Calculated properties

According to PBE0@PBE, trigonal MgCdS2 (space group P3m1, #156) (-1.5% [0001] uniaxial strain) has a theoretical minimum vertical band gap of 3.732 eV. At the HSE06@PBE level, the ferroelectric LiTaO3(11-20) surface (space group R3c, #161) (film thickness 10.3 Å) shows a surface ionisation energy of 8.0 eV. At the r2SCAN level, tetragonal PtIn8Pb2 (space group P4/mmm, #123) shows a theoretical band gap of 0.0 eV. According to r2SCAN, monoclinic CaAg3(CN)5 (space group Pm, #6) has a theoretical direct gap Eg^dir of 2.46 eV. According to HSE06, cubic Ba2ZnMoO6 (space group Fm-3m, #225) has a theoretical direct gap Eg^dir of 3.67 eV. According to r2SCAN, spinel ZnCr2Se4 has a largest local moment of 2.92 μB and a magnetization of 0.48 T. Experimentally, it has an ordered moment of 3 μB (for Cr, 4.2 K) and a saturation moment per atom of 0.8571 μB (spinel, 2 K, magnetisation). At the r²SCAN+rVV10 level, orthorhombic InOCl (space group Pmmn, #59) shows an electron effective mass for density of states calculations of 0.35 m0, an effective electron mass mn* in the direction of lowest mass of 0.30 m0, an electron effective mass in the heaviest direction of 0.43 m0, an interband spacing to the next-higher band at the electron band edge of 2.74 eV, a hole density-of-states effective mass of 6.15 m0 and a minimum eigenvalue of the hole effective-mass tensor of 0.74 m0. According to r2SCAN, monoclinic K2FeO3 (space group C2/c, #15) has a theoretical band gap of 1.2 eV. According to r²SCAN+D3, orthorhombic BaZn2As2 has a net spin moment of 0.0 μB per atom. According to PBEsol, hexagonal MgTi2C (space group P63/mmc, #194) has a ratio of the resistivity along the least conductive direction to that along the most conductive of 2.73, an e-ph-limited resistivity at room temperature, minimised over current direction of 19.50 μΩ·cm, a square-wire resistivity ρ (w = 8 nm, T = 300 K) of 29.2 μΩ·cm, an electron mean free time in the Drude model at room temperature of 16.8 fs, a Drude plasma frequency ωp from PBEsol of 3.43 eV and a ρph(77 K) from Ziman's resistivity formula of 2.37 μΩ·cm. According to an independent-particle absorption spectrum (r²SCAN+D4, shifted to HSE06's gap), W2O3Cl6 (space group Cmm2) (remark: on HSE06's gap) has an Abbe's number of 6.6. At the HSE06 level, triclinic NH4GeH2Cl (space group P-1, #2) shows a theoretical band gap of 3.3 eV.